First-principles data

r2SCAN gives zinc-blende SiC (-0.8% uniaxial strain along [110]) a harmonic mean of the directional hole effective masses of 0.478 m_e, a strain energy per atom of 0.912 meV per atom and a σ (uniaxial, tension positive) of -3.955 GPa. Experimentally, unstrained SiC (3C, F-43m) has a hole mass of 0.45 m_e. r2SCAN predicts that I2O5 (P21/c) has a high-frequency relative permittivity of 4.80. r2SCAN gives LiVF3 (R32) a theoretical density of 3.60 g/cm^3, a formation energy ΔEcp relative to the most competing phases of 32 meV per atom and a crystal binding energy relative to isolated atoms of 4.84 eV per atom. r²SCAN+rVV10 predicts that RbAuSe (Cmcm) (remark: without LO-TO splitting) has a maximum zone-center phonon frequency (no LO-TO splitting) of 235 1/cm. PBEsol predicts that a 0.95-µm-thick Ga2AsP layer doped at 1 × 10¹⁵ cm⁻³ has a mixing enthalpy ΔH_mix relative to the binaries of 8.4 meV per atom. PBE gives rock-salt SrTe (+2% uniaxial strain along [111], other dimensions held) a calculated band gap Eg of 1.78 eV. Measurements on unstrained SrTe (Fm-3m) find a smallest direct gap of 3.6 eV (optical spectroscopy). PBEsol predicts that tetragonal NaTaO3 has an average high-frequency dielectric constant of 5.326. PBEsol predicts that In3P2As (Cm) has a length of lattice vector a of 15.57 Å, a b of 12.59 Å and a unit cell dimension c of 10.02 Å. PBEsol predicts that PbTiO3 (P4mm) (+2.25% biaxial strain in the (001) plane, other dimensions held) has a wavenumber of the lowest-lying optical phonon at the Brillouin zone centre (negative if imaginary) of 80.25 1/cm. r2SCAN gives EuAgBi (Pnma) an E_f of -0.69 eV per atom. B3LYP predicts that InS (P63/mmc) (on the lattice of InSe) has a calculated minimum vertical band gap of 1.478 eV. Measurements on unstrained InS (orthorhombic, Pnnm) find a smallest direct gap of 2.58 eV (single crystal, 10 K, optical absorption). PBEsol gives WC-type NbN (P-6m2) (+2% uniaxial strain along [11-20], other dimensions held) (remark: doubtful) a total EPC strength λ of 0.104 and a mean free path of electrons at 300 K of 20.11 nm. Measurements on unstrained NbN (phase not stated) find an electron–phonon coupling constant of 0.95 (femtosecond pump-probe reflectivity). an optimally tuned hybrid with spin-orbit coupling predicts that BiSeI (Pnma) has a calculated band gap Eg of 1.53 eV. Measurements on BiSeI (Pnma) find a band gap of 1.31 eV (single crystal, optical measurement). r²SCAN+U predicts that Sr2V3O8(OH) (P2_1/m) has an atomic volume of 12.6 Å^3/atom. Experimentally, it has a volume of 12.64 Å³/atom (293 K, diffraction). r2SCAN gives CaIn3P3 (P3m1) (temperature: 300, carriers: holes, doping: 19) an ε∞ used in AMSET of 10.0, a static permittivity entered in the AMSET transport calculation of 15.9, an effective POP energy of 37 meV and a P-wave modulus (AMSET input) of 111 GPa. SCAN gives rock-salt RbBr (Fm-3m) (remark: doubtful: it includes the strain energy of another functional's geometry) an E_f of -2.08 eV per atom. Experiment gives it a formation enthalpy of -389.1 kJ/mol (B1, 298 K). r²SCAN+rVV10 gives tetragonal TlInTe2 a theoretical density of 7.23 g/cm^3 and a formation energy ΔEcp relative to the most competing phases of -82 meV per atom. WC gives TiVC2 (P4/mmm) a mean density of states in a window of roughly ±0.2 eV centred on EF of 0.411 states/eV per atom and a mean Fermi speed of 4.439 10⁵ m/s. r2SCAN predicts that Rb2Mn2CrS4 (Ibam) has an atomic volume of 24.4 Å^3/atom. r2SCAN gives TiGeSi (Cmcm) a theoretical density of 5.43 g/cm^3, a formation energy ΔEcp relative to the most competing phases of 56 meV per atom, a crystal binding energy relative to isolated atoms of 4.89 eV per atom and a total density of states (TDOS) at EF of 0.23 per eV per atom. vdW-DF3-opt2 gives AgBr4 (R-3m) a net spin moment of 0.00 μB/atom. PBEsol predicts that ZnSe (+0.8% biaxial strain in the (001) plane) has a calculated minimum vertical band gap of 1.165 eV. Experimentally, unstrained ZnSe (F-43m) has a band gap of 2.67 eV (300 K, direct). PBEsol predicts that GaB2N2P (P3m1) (on the lattice of AlB2N2P) has a harmonic mean of the directional hole effective masses of 0.370 m_e. PBEsol gives Y2RhH2 (I4/mmm) a net spin moment of 0.00 μB/atom. r2SCAN gives Cu2ZrCl6 (C2/m) a net spin moment of 0.00 μB/atom. r2SCAN predicts that RbGeH3 (R3m) has a highest acoustic velocity v_max over all propagation directions of 3.23 km s⁻¹ and a minimum acoustic velocity v_min over all propagation directions of 0.35 km s⁻¹. r2SCAN predicts that U8P3S4 (R-3m) has a theoretical density of 9.91 g/cm^3, a formation energy ΔEcp relative to the most competing phases of 118 meV per atom, a crystal binding energy relative to isolated atoms of 5.76 eV per atom and a total density of states (TDOS) at EF of 0.67 per eV per atom. VASP (PBEsol with hybrid band edges) gives CuGaSe2, doped with 10^19 cm⁻³ Mg, grown at 850 °C with anion share 1 and copper share 1 and 10^0 bar of hydrogen an acceptor ionisation energy of 0.0408 eV and a log10 of the compensating charge density in cm⁻³ of 20.37. Boltzmann equation in r²SCAN gives orthorhombic FeS2 (temperature: 300, grain: 50) a Tr(κL)/3 at 300 K from DFT (r2SCAN) and the Boltzmann transport equation of 58.49 W m-1 K-1 and a phonon thermal conductivity for 50 nm grains at 300 K calculated with r2SCAN of 26.2 W m-1 K-1. In the lab, FeS2 (pyrite, Pa-3) shows a thermal conductivity of 38.9 W/(m K) (single crystal, 295 K). r2SCAN predicts that Cs2NaGaAs2 (Ibam) has a high-frequency relative permittivity of 6.62. r²SCAN+U gives Cr2O2F3 (C2/c) (remark: the magnetic order is undecided) a maximum on-site magnetic moment of 2.14 μB, a saturation magnetization of 0.81 T, a magnitude of the spin polarization at the Fermi level of 100 % and a magnetic energy difference ΔE = E_other − EFM (lowest-energy other order) of 0.0 meV per magnetic atom. r2SCAN predicts that SrCaPt (Pnma) has a bandwidth of hyperbolic dispersion of 0.00 eV, a chroma of 27, a L* colour parameter of 81, a CIE a* of -6, a b* of 26 and a smallest principal plasma frequency ħω_p of 2.43 eV.